First-principles data

When tetragonal TiRuAgCu (space group I-4m2, No. 119) is calculated with GGA-PBE, the average electron speed at the Fermi level is 2.986 10⁵ m/s. We ran GGA-PBEsol on Sn (space group Cmce) and found that its density is 6.615 g/cm3, its mean nearest-neighbour (NN) spacing is 3.004 Å, its a-axis lattice constant is 5.446 Å, its unit cell dimension b is 9.879 Å, its c-axis lattice parameter is 4.431 Å and its mean distance between the tin site and the 7 closest atoms is 3.162 Å. When Sn (white tin (β, body-centred tetragonal), I41/amd) is measured, the density is 7.3 g/cm³. When CsCl-type LuPd (space group Pm-3m) (wavelength: 633, thickness: 10) is calculated with GGA-PBEsol, the minimum plasma energy over polarizations is 6.97 eV, the reflectance at 633 nm is 69 %, the localized surface plasmon resonance quality factor −ε1/ε2 at 633 nm is 1.38, the L* value is 75, the a* (CIE 1976 L*a*b*) is 14 and the colour coordinate b* is 19. We ran r2SCAN+rVV10 on Lu(IO3)(OH)2 (space group P1) and found that its computed band-gap energy is 4.01 eV. We ran DD-RSH-CAM with spin-orbit coupling on Ba2BiInS5 (space group Cmc21) and found that its computed band-gap energy is 2.40 eV. Measurements on it find a band gap of 1.55 eV. When HfSe3 (space group P21/m) (temperature: 300) is calculated with Boltzmann equation in PET-OMAD (on a structure that the potential relaxed and DFT didn't), the directionally averaged lattice contribution to the thermal conductivity at 300 K (MLFF + BTE) is 3.60 W m⁻¹ K⁻¹, the phonon thermal conductivity in the direction of highest conductivity at 300 K from Boltzmann transport calculations with an ML potential is 5.50 W m⁻¹ K⁻¹, the smallest principal value of the MLIP-based BTE lattice thermal conductivity tensor at 300 K is 0.30 W m⁻¹ K⁻¹, the anisotropy factor κ_lat(max)/κ_lat(min) at T = 300 K from the BTE with MLIP force constants is 15.78, the mean lattice contribution to the thermal conductivity at 300 K with all elements monoisotopic (Boltzmann equation, machine-learnt potential) is 3.60 W m⁻¹ K⁻¹ and the mean relative phonon linewidth at 300 K (BTE, machine-learning potential) is 2.7 %. We ran GGA-PBEsol on tetragonal LiBeSb (space group P4/nmm, No. 129) (remark: without LO-TO splitting) and found that its highest optical phonon frequency at Γ is 490 cm^-1. When Cs3Rb2(SCN)5 (space group P1) is calculated with r²SCAN, the formation energy per atom is -0.52 eV atom⁻¹. When trigonal Ti2AgAl (space group P3m1, No. 156) is calculated with GGA-PBEsol, the lowest optical phonon frequency at Γ (imaginary shown as negative) is 83.33 cm^-1, the phonon-limited basal-plane resistivity at 300 K is 60.56 μΩ·cm, the phonon-limited resistivity along the c axis at 300 K is 404.3 μΩ·cm, the electron-phonon coupling parameter is 0.448 and the electron mean free path at 300 K is 2.887 nm. We ran r²SCAN on cubic Na15Pb4 (space group I-43d, No. 220) (remark: the magnetic order is undecided) and found that its site magnetic moment (max.) is 0.08 μB, its magnetic polarization J is 0.01 T, its absolute spin polarisation at the Fermi level is 37 % and its energy by which FM order is favored over the best competing order is 2 meV per magnetic atom. When tetragonal ThNCl (space group P4/nmm, No. 129) is calculated with r2SCAN+rVV10, the computed Eg (direct) is 3.06 eV. When cubic CsGeI3 (temperature: 300) is calculated with self-consistent phonons (a learned potential corrected by PBEsol, on DFT's structure as the potential relaxed it when warm), the SCPH static-limit frequency of the lowest superlattice phonon at 300 K with a potential corrected to the PBEsol level is 14 cm^-1, the lowest static phonon frequency among modes that double the unit cell at 300 K from SCPH using a potential corrected to PBEsol is 14 cm^-1, the static SCPH frequency of the lowest Γ-point optical mode at 300 K with a PBEsol-corrected potential is 18 cm^-1, the lowest static ω_opt(Γ) if that mode is polar (SCPH, 300 K, PBEsol-corrected potential) is 18 cm^-1, the σ^A(300 K) from SCPH with the geometry optimized by a PBEsol-corrected ML potential is 0.63 and the F_vib(300 K) from SCPH with a PBEsol-corrected MLIP is -105.1 meV per atom. When tetragonal KScIr4P4 (space group P4/mmm, No. 123) is calculated with r²SCAN, the density is 9.26 g/cm3, the cohesive energy is 5.45 eV atom⁻¹ and the D(EF) is 0.26 per eV per atom. When cubic Mn3CrO6 (space group Ia-3, No. 206) (transition: Néel) is calculated with r2SCAN fit to orders, the Curie–Weiss temperature ΘCW from exchange parameters fitted to magnetic orderings is -23 K. When cubic KFeF3 (space group Pm-3m, No. 221) is calculated with r²SCAN, the site magnetic moment (max.) is 3.38 μB, the magnetic polarization J is 0.00 T and the energy by which FM order is favored over the best competing order is -80 meV per magnetic atom. In experiments on KFeF3 (Pm-3m), the ordered moment is 4.4 μB (perovskite, for Fe, neutron diffraction). When cubic ScZrAl4 (space group F-43m, No. 216) is calculated with r²SCAN, the shear modulus μ is 95 GPa and the elastic modulus is 221 GPa. We ran r2SCAN+D4 on trigonal Ag3GaBr2Cl4 (space group P31m, No. 157) and found that its density is 3.78 g/cm3. When SrSnO3 (space group Imma) (temperature: 300) is calculated with PET-OMAD, anharmonic (SCPH), at 300 K (on a structure that the potential relaxed and DFT didn't), the volume at 300 K from SCPH with a machine-learned potential is 13.39 Å3/atom. In experiments on SrSnO3 (Pnma), the volume is 13.13 Å³/atom (diffraction). When trigonal Ag2CuAl (space group P3m1, No. 156) is calculated with EAM (force field), the C44 is 24.61 GPa, the polycrystalline Poisson's ratio ν (Hill average) is 0.364, the vL (polycrystal) is 4.298 km/s, the isotropic aggregate VS is 1.985 km/s and the Debye temperature ΘD from the average sound velocity is 265.2 K. We ran r²SCAN on NaCl3 (space group Cmcm) and found that its density is 2.06 g/cm3, its signed distance to the hull of all other phases (positive above) is 51 meV per atom and its cohesive energy is 2.29 eV atom⁻¹. We ran r²SCAN on tetragonal ClF5 (space group I4, No. 79) and found that its atomic volume is 14.6 Å3/atom. We ran r2SCAN+rVV10 on orthorhombic NH4CuCl3 (space group P222, No. 16) and found that its formation energy per atom is -0.69 eV atom⁻¹. We ran r²SCAN on TaVC2 (space group P-6m2) (on the lattice of TaNbC2) and found that its mean nearest-neighbour (NN) spacing is 2.134 Å and its mean distance between the vanadium site and the 5 closest atoms is 2.166 Å. We ran r²SCAN on tetragonal ordered K0.5Li0.5TlO2 (space group I-42m, No. 121) and found that its magnetic moment is 0.00 μ_B/atom. We ran MACE-MPA-0 (machine-learned potential) on cubic Fe3Ag (space group Pm-3m, No. 221) and found that its formation energy per atom is 0.34 eV atom⁻¹. We ran r2SCAN+rVV10 on orthorhombic MgMn4Ni5 (space group Cmmm, No. 65) and found that its formation energy per atom is -0.11 eV atom⁻¹. When monoclinic CsCuSeO3 (space group P2_1/m, No. 11) is calculated with r²SCAN, the magnetic moment is 0.00 μ_B/atom. We ran r²SCAN on La2Bi (space group I4/mmm) and found that its magnetic moment is 0.34 μ_B/atom. We ran GGA-PBE on DyTl (space group Pm-3m) and found that its atomic volume is 27.4 Å3/atom. In experiments on DyTl (Pm-3m), the volume is 26.22 Å³/atom (diffraction). We ran r2SCAN+rVV10 on trigonal (H3O)2MnF6 (space group P321, No. 150) and found that its magnetic moment is 0.00 μ_B/atom. When fcc Hf is calculated with PET-OMAD-S (machine-learned potential), the atomic volume is 21.6 Å3/atom. Experimentally, Hf (P63/mmc) has a volume of 22.38 Å³/atom (diffraction). When Na2Te (space group Fm-3m) (at 3 GPa) is calculated with PW91, the atomic volume is 29.1 Å3/atom. Experimentally, Na2Te (Fm-3m) at ambient pressure has a volume of 32.42 Å³/atom (diffraction).